First-principles data

LaZnSbO (P4/nmm)
functional: r2SCAN
theoretical density: 6.62 g/cm^3
energy relative to competing phases: -69 meV/atom
E_coh: 4.63 eV/atom

Pt2LaCa (Amm2)
functional: r2SCAN
bulk elastic modulus: 80 GPa

Ga2Ag2TeSe3 (C2), mobile electrons
functional: HSE06 + SOC
absolute Seebeck coefficient S(T = 300 K) at doping level N = 1e+18 cm⁻³: -222 μV K⁻¹
absolute Seebeck coefficient S(T = 300 K) at doping level N = 1e+19 cm⁻³: -76 μV K⁻¹
absolute Seebeck coefficient S(T = 300 K) at doping level N = 1e+20 cm⁻³: -21 μV K⁻¹

Ti2MnS6 (0001) (P-3m1), S-terminated, with Ti, S, S and Mn beneath, from the bulk band edges
functional: HSE06
VBM depth below vacuum: 6.22 eV

Ca4PAt5 (C2/m)
functional: r2SCAN+rVV10
distance to the convex hull: 12 meV/atom
theoretical density: 5.54 g/cm^3
energy of formation including the spin-orbit interaction: -1.451 eV/atom

CdSr4S5 (I4/m)
functional: PBEsol
remark: doubtful
reciprocal of the direction-averaged inverse hole effective mass: 0.561 m_e

Ni2ScP2 (101) (I4/mmm), P-terminated, with Ni beneath
functional: r2SCAN
surface energy γ: 1.62 J/m^2

Ni9Cr2Nb (P4/mmm)
functional: r2SCAN
ħω_p (intraband, unscreened): 3.03 eV
smallest principal Drude plasma energy ħω_p: 1.98 eV
lowest plasmon energy ħω_pl: 12.96 eV
percentage of solar radiation absorbed by an opaque slab: 36 %
visible light transmittance of a 10 nm film: 11 %
bandwidth of hyperbolic dispersion: 0.00 eV

Ta6Ba3Si4O26 (P-62m)
functional: r2SCAN
ω_max: 1235 cm^-1
highest LO phonon frequency at Γ: 1234 cm^-1
average phonon frequency ⟨ω⟩: 407 cm^-1
Debye characteristic temperature from the first moment of the phonon spectrum: 780 K
maximum phonon gap width Δω_max: 128 cm^-1
ZPE: 75.6 meV/atom

ReK2RbO4 (I-4), -1.6% isotropic strain within the (001) plane
functional: HSE06
theoretical min. direct gap: 3.450 eV
ΔE vs. the undeformed cell: 2.097 meV/atom
half-trace of the in-plane stress tensor (compression negative): -1.066 GPa

Ba2Au4Zn3Bi (P-4m2)
functional: r2SCAN
electronic density of states N(E_F) with SO coupling: 0.43 per eV per atom

TaPd4 (I4/m)
functional: TASK
density of states N(E) averaged over approximately E_F ± 0.2 eV: 0.693 states/eV per atom

Zn2Ti3N (221) (P4_132)
functional: r2SCAN
remark: on the TiZnN side of (221), next to Ti
dissociation barrier of adsorbed H2 (r2SCAN): 0.09 eV
adsorption energy ΔE_ads of H2 dissociated into neighboring fragments, calculated with r2SCAN: -2.11 eV
energy of the H2 dissociation transition state with the r2SCAN functional: -0.27 eV

NiAsO3 (P2_1/c), temperature: 100
functional: r2SCAN+U
remark: without scattering by spins
lattice thermal conductivity along the most conductive direction at 100 K (BTE, r2SCAN+U): 2.56 W/m-K
average lattice thermal conductivity of the isotopically pure crystal at 100 K (BTE, r2SCAN+U): 1.84 W/m-K
a-axis lattice thermal conductivity κ_lat at 100 K (r2SCAN+U, phonon BTE): 1.71 W/m-K
r2SCAN+U phonon thermal conductivity in the b direction at 100 K from the Boltzmann transport equation: 1.21 W/m-K
phonon thermal conductivity in the c direction at 100 K from the BTE with r2SCAN+U force constants: 2.51 W/m-K

Ca2Sr2As2O (116) (I4/mmm), terminated by a half layer of Sr2O, with As beneath
functional: r2SCAN+rVV10
theoretical surface electronic gap: 1.33 eV

Zr2MnRu (Fm-3m)
functional: r2SCAN
theoretical density: 7.89 g/cm^3
energy relative to competing phases: 127 meV/atom
E_coh: 5.52 eV/atom
total DOS at the Fermi energy: 0.94 per eV per atom

Nb5Si3 (P6_3/mcm)
functional: PBEsol
cell volume per atom: 15.9 Å³ per atom
experiment: Nb5Si3 (I4/mcm): volume 16.03 Å³/atom (diffraction)

ZnNa4As2 (R-3m)
functional: r2SCAN
cell volume per atom: 26.6 Å³ per atom

Zn3Ba2Ge5 (Ibam)
functional: r2SCAN
theoretical electronic band gap: 0.00 eV

Ag2HfF6 (P-62m), at 300 K
functional: r2SCAN
median MFP of heat-carrying phonons: 2.4 nm
median velocity of the phonons responsible for heat conduction: 2.0 km/s
κ-weighted median phonon relaxation time: 1.1 ps

Hf2TiNi2 (P4/mbm)
functional: r2SCAN
g(E_F): 0.97 per eV per atom

C3H20N4O10 (Fmm2), at 4 GPa
functional: DD-RSH-CAM
theoretical electronic band gap: 10.24 eV

Al0.125Ga0.875N/GaN on AlN(0001)
functional: HSE06 + SOC
remark: this method failed a lab check: barrier for holes
valence-band edge of the first layer above that of the second layer: -0.117 eV

FeTmO3 (P6_3cm)
functional: r2SCAN+U
occupation n_5d per Tm atom: 1.2
occupied Tm 5d band centre relative to the VBM: -3.16 eV
occupation n_3d per Fe atom: 5.7
occupied Fe 3d band centre relative to the VBM: -5.89 eV
occupation n_2p per O atom: 5.1
occupied O 2p band centre relative to the VBM: -2.68 eV

Pa2CeNa3Se6 (C2/m)
functional: r2SCAN+rVV10
heat of formation: -1.63 eV/atom

B2 AgY
functional: PBEsol
remark: doubtful: two programs disagree under PBEsol
electron-phonon resistivity at 300 K: 17.4 μΩ·cm

Cd3BeS4 (P-43m)
functional: TPSSh
theoretical min. direct gap: 2.522 eV

Ta2Ti (P4_2/mnm)
functional: r2SCAN
Ti 3d projected DOS at the Fermi level (states/eV per Ti atom): 1.00
Ta 5d projected DOS at the Fermi level (states/eV per Ta atom): 0.85

InSr2GeS5 (Cmc2_1)
functional: r2SCAN
single-crystal elastic constant C11: 123 GPa
single-crystal elastic constant C12: 37.1 GPa
single-crystal elastic constant C13: 27.0 GPa
single-crystal elastic constant C22: 63.1 GPa
single-crystal elastic constant C23: 37.2 GPa
single-crystal elastic constant C33: 58.0 GPa

shandite-type In2Ni3Se2
functional: r2SCAN
mean Ni Bader volume: 12.8 Å3
mean In Bader volume: 19.0 Å3
mean Se Bader volume: 21.7 Å3

CdMgSe2 (Pc)
functional: r2SCAN+rVV10
single-crystal elastic constant C11: 71.9 GPa
single-crystal elastic constant C12: 26.0 GPa
single-crystal elastic constant C13: 33.6 GPa
single-crystal elastic constant C22: 61.4 GPa
single-crystal elastic constant C23: 41.3 GPa
single-crystal elastic constant C33: 94.7 GPa

InB4N2As3 (R3m)
functional: SevenNet-0 (machine-learned potential)
cell volume per atom: 13.4 Å³ per atom